HSE06 hybrid DFT run on tetragonal Cd2GeSiN4 (space group I-42m), -1.5% biaxial strain parallel to (001) finished: calculated direct gap Eg,dir = 1.976 eV
r2SCAN meta-GGA run on NbCr2/SiGe(110) Schottky junction finished: interface energy = 0.34 J m-2
r2SCAN meta-GGA run on orthorhombic Sr2CuAlO5 (space group Ima2) finished: D_calc = 4.94 g/cm^3, energy relative to the most stable decomposition products = 61 meV atom⁻¹, E_coh per atom = 5.29 eV per atom, electronic DOS g(EF) = 0.13 per eV per atom
r2SCAN meta-GGA run on tetragonal YNi2Ge2 (space group P4/nmm) finished: spectral extent of optical hyperbolicity = 0.00 eV, average interband ε₂ between 800 and 2500 nm = 29
r2SCAN meta-GGA run on perovskite cadmium titanate (space group Pnma) finished: unit-cell edge length a = 5.439 Å, unit cell dimension b = 7.641 Å, cell length c = 5.322 Å, D_calc = 6.255 g/cm^3, average nearest-neighbor distance = 2.028 Å, distance from titanium to the closest atom in its first coordination shell = 1.967 Å [expt.: a = 5.422, b = 7.62, c = 5.307 Å (295 K, neutron powder diffraction, on the paper's own axes), density = 6.33 g/cm³ (perovskite type, X-ray cell volume)]
r2SCAN+rVV10 run on monoclinic PuSn2F8 (space group C2/m) finished: electron DOS effective mass = 21 m0, CB effective density of states at 300 K = 2.4e+21 per cm³, gap to the next-higher conduction band in the same spin channel = 0.18 eV, energy separation to the opposite-spin conduction band minimum = 0.97 eV, effective mass (holes) = 1.8 m0, hole mass mh along the layers = 1.8 m0
r2SCAN meta-GGA run on monoclinic Li8Bi2PdO10 (space group C2/m) finished: CBM effective mass = 0.99 m0
r2SCAN+rVV10 run on rhombohedral RbNaB2Br8 (space group R-3) finished: V/N = 28.1 A^3/atom